| formula | symmetry | system | method | remark | result | expt. |
|---|---|---|---|---|---|---|
| Ca1 Hf2 O6 Sn1 | Pmn2_1, No. 31 | - | DFT (PBE) | - | net magnetic moment 0.00 μB/atom | - |
| F3 Mo2 O6 Rb3 | Cm, No. 8 | - | r2SCAN meta-GGA | - | net magnetic moment 0.00 μB/atom | - |
| δ′-NbN | P63/mmc | +2.4% biaxial strain in the (0001) plane, other dimensions held | r2SCAN meta-GGA | - | phonon-limited resistivity at 300 K 21.1 μΩ cm | unstrained NbN (cubic, Fm-3m): resistivity = 58 μΩ cm |
| Al3 Li1 | Pm-3m, No. 221 | fixed RhAl3 cell | WC | - | density of states within about 0.2 eV of the Fermi level 0.296 states/eV per atom; mean Fermi velocity 11.84 10⁵ m/s | - |
| Ga4AlN5 | I-4 | Se substituting for N (next to 4 Ga), 1 in 15 | MACE-MPA-0 (machine-learned potential) | - | substitution energy 1.98 eV | - |
| WO3 | I41md | - | r2SCAN meta-GGA | - | volume 17.1 Å³/atom | WO3 (P21/c): volume = 13.22 Å³/atom (diffraction) |
| Ba2 N2 Zn1 | I4/mmm, No. 139 | - | PET-OMat-S (machine-learned potential) | - | volume 23.2 Å³/atom | volume = 22.51 Å³/atom (diffraction) |
| Ir1 Nb1 Pt1 Ru1 | P4mm, No. 99 | - | PET-MAD-S 1.6 (machine-learned potential) | - | formation energy -0.20 eV/atom | - |
| N1 Ru1 W1 | P4/nmm, No. 129 | - | r2SCAN meta-GGA | - | formation energy -0.07 eV/atom | - |
| C2 Nb1 Ti1 | P4/mmm, No. 123 | - | DFT (PBE) | - | density of states within about 0.2 eV of the Fermi level 0.324 states/eV per atom; mean Fermi velocity 6.218 10⁵ m/s | - |
| B1 Bi1 Sc3 | Pm-3m, No. 221 | - | DFT (PBE) | - | volume 20.6 Å³/atom | - |
| C1 Hf1 V1 | P3m1, No. 156 | - | DFT (PBEsol) | - | density of states within about 0.2 eV of the Fermi level 1.081 states/eV per atom; mean Fermi velocity 2.100 10⁵ m/s; spin polarisation near the Fermi level -6.65 %; largest spin moment on one atom 0.186 μB | - |
| Fe4Rh3Ir | Im-3m | - | r2SCAN meta-GGA | - | largest atomic moment 3.41 μB; magnetisation 1.90 T; size of the spin polarisation at Fermi level 81 %; lead of parallel spins over the best other order 6.9 meV per magnetic atom | - |
| L12 ScPt3 | Pm-3m, No. 221 | uniaxial strain ε = +4.5% along [001] | DFT-LDA | - | lowest optical phonon at the zone centre (negative if imaginary) 110.9 cm⁻¹ | - |
| Co2 Li1 O4 | P2/m, No. 10 | - | DFT (HSE06) | - | band gap of the HSE06 run from which G0W0 starts 2.45 eV | - |
| Ga8 K1 Ni1 | Fm-3m, No. 225 | - | r2SCAN meta-GGA | - | density 5.38 g/cm³; energy above competing phases 101 meV/atom; cohesive energy 2.94 eV/atom; states at Fermi level 0.17 per eV per atom | - |
| Mg2 Nb1 O6 Sc1 | R3, No. 146 | - | PBEsol, an upper bound | - | depth of the polar well 45.8 meV per atom | - |
| Cr1 F6 Fe1 | R-3, No. 148 | - | PBE0 | - | largest atomic moment 4.14 μB; magnetisation 0.23 T; lead of parallel spins over the best other order -14 meV per magnetic atom | - |
| C1 N1 Ti3 | R3m, No. 160 | - | DFT (PBEsol) | without LO-TO splitting | highest zone-center phonon frequency 645 cm-1 | - |
| CrB-type CaSi | - | (001) plane strained biaxially by +0.8% | PET-OMAD-S (machine-learned potential) | - | lowest optical phonon at the zone centre (negative if imaginary) 158.7 cm⁻¹ | - |
| Pd2 Po1 Sn1 | P-6m2, No. 187 | - | r2SCAN meta-GGA | - | share of sunlight that a flat surface absorbs 34 %; plasmonic quality −ε1/ε2 at 633 nm 0.63; reflectance at 633 nm 67 %; transmittance of daylight through a film 10 nm thick 25 % | - |
| Ge1 Sn1 | F-43m, No. 216 | - | r²SCAN+rVV10 | - | volume 28.4 Å³/atom | - |
| Pt1 Y2 | Pnma, No. 62 | hydrogen interstitial defect (H_i) | r2SCAN meta-GGA | - | binding energy of one added H atom 0.62 eV; volume that one added H atom takes up 0.5 Å³; change of the cell's net moment with one H atom added 0.00 μB | - |
| Hf1 K2 P2 | Ibam, No. 72 | - | r²SCAN+rVV10 | - | formation energy -0.83 eV/atom | - |
| Cd3 Hf1 | I4/mmm, No. 139 | - | PET-OMat-S (machine-learned potential) | - | formation energy 0.13 eV/atom | - |
| Ag1 Cs2 S4 Ta1 | Fddd, No. 70 | - | DFT (PBE) | - | density 4.10 g/cm³; energy above competing phases -44 meV/atom; cohesive energy 4.15 eV/atom | - |
| Fe3 Ni2 Pt1 | C2/m, No. 12 | - | EAM (force field) | - | volume 11.5 Å³/atom | - |
| Mg2 O3 Zn1 | I4/mmm, No. 139 | (001) plane strained biaxially by +0.75% | DFT (PBEsol) | - | computed band gap 2.38 eV | - |
| Si: the Si(001) surface with 1 B, 1 P and 3 H added, and 1 Si removed, structure 93ce38 | - | - | r2SCAN meta-GGA | - | energy from the start -1.51 eV | - |
| γ-MgH2 | Pbcn | temperature: 300 | Boltzmann equation in r²SCAN | - | mean lattice thermal conductivity in r2SCAN at 300 K 20.6 W/(m K); lattice thermal conductivity in its worst direction at 300 K by the Boltzmann equation in r2SCAN 18.00 W/(m K); ratio of the best direction's lattice thermal conductivity to the worst's at 300 K by the Boltzmann equation in r2SCAN 1.30; mean width of the phonons, as a share of their frequency, at 300 K by the Boltzmann equation in r2SCAN 1.0 %; share of the lattice thermal conductivity that is tunnelling between modes at 300 K by the Boltzmann equation in r2SCAN 1 % | - |
| α-NiS | P63/mmc | -1.6% uniaxial strain along [1-100] | r2SCAN meta-GGA | doubtful | mean Fermi velocity 3.198 10⁵ m/s | - |
| Li2Si6O13 | Cc | - | r²SCAN+rVV10 | - | density 2.28 g/cm³; energy above competing phases 32 meV/atom; cohesive energy 6.23 eV/atom | - |